When GaPdSc [Pnma, #62] is calculated with DFT (r2SCAN), the formation energy is -0.9 eV/atom.
We ran DFT (r2SCAN) on Ni2SrP4 [Fddd, #70] and found that its formation energy is -0.7 eV/atom.
When NiCs3GeO5 [P-1, #2] is calculated with r2SCAN+U, the formation energy is -1.7 eV/atom.
When orthorhombic perovskite MnCaO3 is calculated with r2SCAN+U+rVV10, the formation energy is -2.6 eV/atom. When it is measured, the formation enthalpy is -1238 kJ/mol (powder).